1. Al3 Te6 Tl1 in Pm: DFT (r2SCAN) volume 45.5 Å³/atom
2. Mn2 O4 Rb3 in C2: r2SCAN+rVV10 volume 18.6 Å³/atom
3. Au1 Ge1 Sc1 in P6₃mc: DFT (PBEsol) volume 18.2 Å³/atom; vs experiment: volume 18.34 Å³/atom (diffraction)
4. MnO₂ (manganese dioxide) in Pmmn: DFT (PBE) volume 12.1 Å³/atom; vs experiment: MnO2 (P42/mnm): volume 9.25 Å³/atom (diffraction)
5. zircon-type yttrium arsenate in I4₁/amd: DFT (r2SCAN) volume 13.1 Å³/atom; vs experiment: volume 12.40 Å³/atom (diffraction)
6. defect chalcopyrite HgGa2S4 in I-4: PET-MAD-S 1.6+D3(BJ) (machine-learned potential) volume 22.4 Å³/atom; vs experiment: volume 22.21 Å³/atom (diffraction)
7. TaO₂(OH)·H₂O in Pc: r2SCAN+rVV10 volume 8.9 Å³/atom
8. Gd(OH)2Br in P21/m: r2SCAN+rVV10 volume 12.7 Å³/atom